Simulation summary

orthorhombic Cu3VTe2S2 in Cmm2, No. 35 was studied in r²SCAN, where its mean vibrational wavenumber of the Cu sublattice equals 141 cm-1, its mean vibrational wavenumber of the V sublattice equals 291 cm-1, its mean vibrational wavenumber of the Te sublattice equals 122 cm-1 and its mean vibrational wavenumber of the S sublattice equals 278 cm-1.
rhombohedral manganese bismuth telluride in R-3m, No. 166 was studied in r2SCANh, where its calculated energy gap equals 1.5 eV. Experimentally, it has a band gap of 0.17 eV (single crystal, 30 K, infrared interband onset).
rhombohedral Na2BaV2O7 in R32, No. 155 was studied in r2SCAN shifted to the HSE06 gap, where its E_onset (direct absorption, α = 1/μm) equals 5.23 eV, its calculated optical absorption onset relative to E_g equals 0.03 eV, its E_onset (direct absorption, α = 10/μm) equals 5.24 eV, its direct-transition absorption coefficient α(589 nm) equals 0.00 per μm and its η_max of an ideal 0.5 μm thick solar cell (direct transitions only) equals 0.0 %.
tetragonal barium magnesium disilicate in P-42_1m, No. 113 was studied in r²SCAN, where its Pugh ratio (K/G) equals 2.07, its longitudinal elastic wave velocity (v_l) equals 5.92 km/s, its transverse acoustic velocity equals 3.21 km/s, its average sound velocity equals 3.58 km/s, its Θ_D equals 430 K and its minimum lattice thermal conductivity κ_min equals 1.1 W/m·K.
Cr2FeGe in Ama2 was studied in r²SCAN, where its intraband plasma frequency equals 2.13 eV, its rms Fermi velocity ⟨v_F²⟩^(1/2) equals 2.09 ×10⁵ m/s, its ρ_0 × λ equals 25.1 ×10⁻¹⁶ Ω m², its ω_p,min equals 2.07 eV, its maximum plasma frequency equals 2.21 eV and its product of resistivity and electron mean free path along the most favourable axis equals 22.4 ×10⁻¹⁶ Ω m².
trigonal Y2ScS3 in P-3m1, No. 164 was studied in r2SCAN+rVV10, where its E_f equals -2.2 eV per atom.
Within GGA-PBEsol, orthorhombic Ir5Rh4 in Immm, No. 71 is found to have a θ_D from elastic constants of 468.0 K.
NaNbO3 in Pm-3m was studied in WC (remark: without LO-TO splitting), where its highest phonon wavenumber at q = 0 (without LO–TO splitting) equals 534 cm-1.